The first ionization energy of aluminum (Al) is 578 kJ/mol. The first ionization energy of silicon (Si) is 787 kJ/mol. Tables give the first ionization energy of phosphorus (P) as 1012 kJ/mol. What is the first ionization energy of sulfur (S)? It is 1000 kJ/mol.